Hf3FeRh2 intermetallic [P4/mmm]
functional: DFT-r2SCAN
energy above hull: 33 meV/atom
cohesive energy: 6.44 eV/atom
states at Fermi level: 0.64 per eV per atom
unenhanced Sommerfeld coefficient: 9.06 mJ/(mol K²)
density: 13.16 g/cm³
formation energy with spin-orbit coupling: -0.672 eV/atom

La4RhSi3 (lanthanum rhodium silicide) [Pmm2]
functional: DFT-r2SCAN
energy above hull: 69 meV/atom
cohesive energy: 5.18 eV/atom
states at Fermi level: 0.75 per eV per atom
unenhanced Sommerfeld coefficient: 14.08 mJ/(mol K²)
density: 6.04 g/cm³

palladium ditelluride (PdTe2) [Cmc21]
functional: r²SCAN+rVV10
energy above hull: 33 meV/atom
cohesive energy: 3.47 eV/atom
states at Fermi level: 0.45 per eV per atom
unenhanced Sommerfeld coefficient: 3.18 mJ/(mol K²)
density: 7.81 g/cm³
formation energy with spin-orbit coupling: -0.314 eV/atom
expt.: PdTe2 (Cd(OH)2 (C6) type, P-3m1): density = 8.33 g/cm³ (single crystal, pycnometry); PdTe2 (P-3m1): formation enthalpy = -75.75 kJ/mol (298.15 K, solution calorimetry); PdTe2 (P-3m1): Sommerfeld coefficient = 6 mJ/(mol K²) (from 0.4 to 3 K, from the normal state's heat capacity, on a single crystal)

InGe6Se8 [R-3]
functional: r²SCAN+rVV10
energy above hull: 117 meV/atom
cohesive energy: 3.46 eV/atom
states at Fermi level: 0.38 per eV per atom
unenhanced Sommerfeld coefficient: 13.3 mJ/(mol K²)
density: 5.19 g/cm³

La5CoGe2 (lanthanum cobalt germanide) [Pbam]
functional: DFT-r2SCAN
energy above hull: 8 meV/atom
cohesive energy: 4.61 eV/atom
states at Fermi level: 0.57 per eV per atom
unenhanced Sommerfeld coefficient: 10.72 mJ/(mol K²)
density: 6.54 g/cm³

Ba2Ir4GaGe4 (barium iridium gallium germanide) [Cmcm]
functional: DFT-r2SCAN
energy above hull: 5 meV/atom
cohesive energy: 5.29 eV/atom
states at Fermi level: 0.32 per eV per atom
unenhanced Sommerfeld coefficient: 8.2 mJ/(mol K²)
density: 10.32 g/cm³
formation energy with spin-orbit coupling: -0.648 eV/atom

molybdenum boron carbide (Mo2BC) [Cmcm]
functional: DFT-r2SCAN
energy above hull: 63 meV/atom
cohesive energy: 6.55 eV/atom
states at Fermi level: 0.36 per eV per atom
unenhanced Sommerfeld coefficient: 3.44 mJ/(mol K²)
density: 8.63 g/cm³
expt.: Sommerfeld coefficient = 8.48 mJ/(mol K²) (complex orthorhombic, nominal composition), density = 8.74 g/cm³ (from unit cell)

Hf4PdGa3 intermetallic [Pmm2]
functional: DFT-r2SCAN
energy above hull: 52 meV/atom
cohesive energy: 5.33 eV/atom
states at Fermi level: 0.58 per eV per atom
unenhanced Sommerfeld coefficient: 10.96 mJ/(mol K²)
density: 11.48 g/cm³
formation energy with spin-orbit coupling: -0.573 eV/atom